Laboratory data

When KClO4 (Pnma, Z = 4, 120 K, diffraction) is measured, the volume of the unit cell is 355.2 Å³, or 14.80 Å³ per atom. When FePO4 (Pnma, 24 atoms per cell, diffraction) is measured, the volume of the unit cell is 268.1 Å³, or 11.17 Å³ per atom. When TiOsP (P-62m, 9 atoms per cell, powder X-ray diffraction) is measured, the volume of the unit cell is 124 Å³, or 13.78 Å³ per atom. When SrMnSe2O6 (P21/c, Z = 4, 298 K, diffraction) is measured, the volume of the unit cell is 629.4 Å³, or 15.74 Å³ per atom. Researchers measured YNbO4 (scheelite type, I41/a, Z = 4) and found that its volume of the unit cell is 297.9 Å³, or 12.41 Å³ per atom. Researchers measured Ce3Ni2B2N3 (I4/mmm, Z = 2, 295 K, X-ray powder diffraction) and found that its volume of the unit cell is 258.1 Å³, or 12.90 Å³ per atom. When K3Sb (α, P63/mmc, Z = 2) is measured, the volume of the unit cell is 336.6 Å³, or 42.08 Å³ per atom. Researchers measured Ca2SiO4 (Pnma, Z = 4, diffraction) and found that its volume of the unit cell is 386.5 Å³, or 13.81 Å³ per atom. When LuInCo4 (F-43m, 24 atoms per cell, X-ray diffraction) is measured, the volume of the unit cell is 348.3 Å³, or 14.51 Å³ per atom. Researchers measured MgGa2O4 (alloy, Fd-3m, 56 atoms per cell, X-ray diffraction) and found that its volume of the unit cell is 563.6 Å³, or 10.06 Å³ per atom. When PdPb2 (C16, I4/mcm, 12 atoms per cell) is measured, the volume of the unit cell is 275.4 Å³, or 22.95 Å³ per atom. When LaFe3B4O12 (R32, hexagonal axes, Z = 3, diffraction) is measured, the volume of the unit cell is 605.3 Å³, or 10.09 Å³ per atom. When Li3AuO3 (P42/mnm, 28 atoms per cell, diffraction) is measured, the volume of the unit cell is 296.8 Å³, or 10.60 Å³ per atom. When AlBiBr6 (P-1, 16 atoms per cell, diffraction) is measured, the volume of the unit cell is 531.4 Å³, or 33.22 Å³ per atom. When CuSiO3 (orthorhombic, CuGeO3 type, Pmma, 10 atoms per cell, powder, standard setting, X-ray diffraction) is measured, the volume of the unit cell is 115.2 Å³, or 11.52 Å³ per atom. Researchers measured CoAl2O4 (normal spinel, Fd-3m, 56 atoms per cell, ceramic, 300 K, powder XRD) and found that its volume of the unit cell is 532.8 Å³, or 9.51 Å³ per atom. When Cs3Sb2Br9 (trigonal layered halide perovskite, P-3m1, Z = 1, synchrotron powder XRD) is measured, the volume of the unit cell is 523.7 Å³, or 37.41 Å³ per atom. Researchers measured C7H8N2O4S (P-1, 44 atoms per cell, 299 K, diffraction) and found that its volume of the unit cell is 451 Å³, or 10.25 Å³ per atom. When Pb3O4 (minium, tetragonal, P42/mbc, 28 atoms per cell, 298 K, neutron powder diffraction) is measured, the volume of the unit cell is 509.5 Å³, or 18.20 Å³ per atom. When Na2Ni8(CO3)6(OH)6(H2O)6 (kambaldaite, P63, Z = 1) is measured, the volume of the unit cell is 564.5 Å³, or 8.82 Å³ per atom. When Nd3GaFeSe7 (P63, 24 atoms per cell, X-ray diffraction) is measured, the volume of the unit cell is 582.5 Å³, or 24.27 Å³ per atom. When RuS2 (laurite, Pa-3, 12 atoms per cell, artificial crystals, X-ray diffraction) is measured, the volume of the unit cell is 172.8 Å³, or 14.40 Å³ per atom. Researchers measured C10H8ClNO2Zn (P-1, Z = 2, 100 K, diffraction) and found that its volume of the unit cell is 500.3 Å³, or 10.88 Å³ per atom. Researchers measured ThTe2WO9 (I41/a, Z = 16, 293 K, diffraction) and found that its volume of the unit cell is 2939 Å³, or 14.13 Å³ per atom. When Hg2Ni2SF6 (cubic, Fd-3m, 88 atoms per cell) is measured, the volume of the unit cell is 1228 Å³, or 13.95 Å³ per atom. When U3Sb4Co3 (I-43d, 40 atoms per cell) is measured, the volume of the unit cell is 800.2 Å³, or 20.01 Å³ per atom. When CaPAu (P63/mmc, 6 atoms per cell, diffraction) is measured, the volume of the unit cell is 122.8 Å³, or 20.47 Å³ per atom. Researchers measured CuFe2O4 (cubic spinel, Fd-3m, 56 atoms per cell, quenched) and found that its volume of the unit cell is 590.4 Å³, or 10.54 Å³ per atom. Researchers measured Dy3Ni6Si2 (Im-3m, Z = 4, X-ray powder diffraction) and found that its volume of the unit cell is 673.1 Å³, or 15.30 Å³ per atom. When LiSrCrF6 (P-31c, Z = 2, powder X-ray diffraction) is measured, the volume of the unit cell is 239.3 Å³, or 13.30 Å³ per atom. Researchers measured BaCu2Se2 (Pnma, Z = 4, diffraction) and found that its volume of the unit cell is 435.7 Å³, or 21.78 Å³ per atom. When C8H4Cu3N7 (C2/c, Z = 4, 298 K, diffraction) is measured, the volume of the unit cell is 1008 Å³, or 11.45 Å³ per atom.